Simulation summary

We ran HSE06 with spin–orbit coupling on n-type carriers in eitelite Na2Mg(CO3)2 and found that its peak relaxation-time-normalized power factor at room temperature is 4.6 ×10¹⁰ W/(m K² s), its peak relaxation-time-normalized power factor at 600 K is 13 ×10¹⁰ W/(m K² s) and its peak relaxation-time-normalized power factor at 900 K is 22 ×10¹⁰ W/(m K² s).

We ran HSE06 on CuAl2S4 in Fd-3m and found that its computed electronic band gap is 0.00 eV.

When interstitial N (N_i) in Hf2N2S in P-3m1 is calculated with r2SCAN with HSE06 band edges, the luminescence band width at room temperature for capture of an electron by the defect with charge 0 is 0.50 eV.

We ran r2SCAN on ScFeNiAl in F-43m and found that its lightness (L*) is 75, its CIELAB a* (+ red, − green) is 5, its b* coordinate in CIELAB colour space is 3 and its chroma C* is 5.

When ordered In0.5Al0.5Se in Pnma is calculated with PET-OMat-S (machine-learned potential), the softest optical mode frequency at q = 0 (negative if unstable) is 22.35 cm^-1.

When holes in Bi7O5F11 in C2 is calculated with r2SCAN with spin–orbit coupling (remark: The holes are so heavy that they may hop rather than move in bands, which the calculation assumes), the peak relaxation-time-normalized power factor at room temperature is 7.9 ×10¹⁰ W/(m K² s) and the peak relaxation-time-normalized power factor at 600 K is 7.3 ×10¹⁰ W/(m K² s).

When trigonal Ta2C(0001) on top of tetragonal MnIr(101) is calculated with r2SCAN+rVV10, the interfacial work of separation is 5.65 J/m2, the d_min (film–substrate) is 2.52 Å and the ΔΦ (Ta2C relative to MnIr) is 0.0679 eV.

We ran r2SCAN+rVV10 on KAg2AmTe4 in I4mm and found that its net magnetization is 0.84 Bohr magnetons per atom.

When the CdI2-type titanium ditelluride (0001) surface (Te-terminated, with Ti beneath) is calculated with r2SCAN+rVV10, the E_vac − E_F is 5.03 eV. In the lab, TiTe2 (1T-CdI2 type, P-3m1) shows a work function of 5.5 eV ((001) face, very-low-energy electron diffraction).

When substitutional Se on the Cl site (Se_Cl) in C14H14Cl2N4Zn in P21 (Wyckoff position 2a (0.39, 0.02, 0.13)) is calculated with HSE06, the charge-state transition level (+/0) referenced to the VBM is 0.98 eV, the charge-state transition level (+/0) under the CBM is 4.30 eV, the charge-state transition level (0/-) referenced to the VBM is 2.91 eV and the charge-state transition level (0/-) under the CBM is 2.37 eV.

We ran HSE06 with spin–orbit coupling on electrons in Ag2SnGeS4 in Pmn21 and found that its Seebeck coefficient α for a doping density of 1e+18/cm³ at room temperature is -524 μV/K, its Seebeck coefficient α for a doping density of 1e+19/cm³ at room temperature is -330 μV/K, its Seebeck coefficient α for a doping density of 1e+20/cm³ at room temperature is -167 μV/K and its Seebeck coefficient α for a doping density of 1e+21/cm³ at room temperature is -77 μV/K.

When nickelaustinite CaNi(AsO4)(OH) is calculated with r2SCAN+U (remark: without LO-TO splitting), the top zone-centre optical mode is 3508 cm^-1.

We ran r2SCAN+rVV10 on La3SnSb2 in Immm and found that its lightness (L*) is 64, its CIELAB a* (+ red, − green) is 2, its b* coordinate in CIELAB colour space is -2 and its chroma C* is 3.

We ran r2SCAN on NbPd6Sb in P4/mmm and found that its maximum ρλ over the transport axes is 17.0 ×10⁻¹⁶ Ω m².

When ZrFe2B2 in I4/mmm is calculated with r2SCAN, the imaginary part of the interband dielectric function at 3 eV is 14 and the imaginary part of the interband dielectric function at 5 eV is 9.2.

We ran r2SCAN on RbPtO6Cl in P312 (-0.5% uniaxial strain along [0001]) and found that its ⟨ε_⊥⟩ is 0.038 %.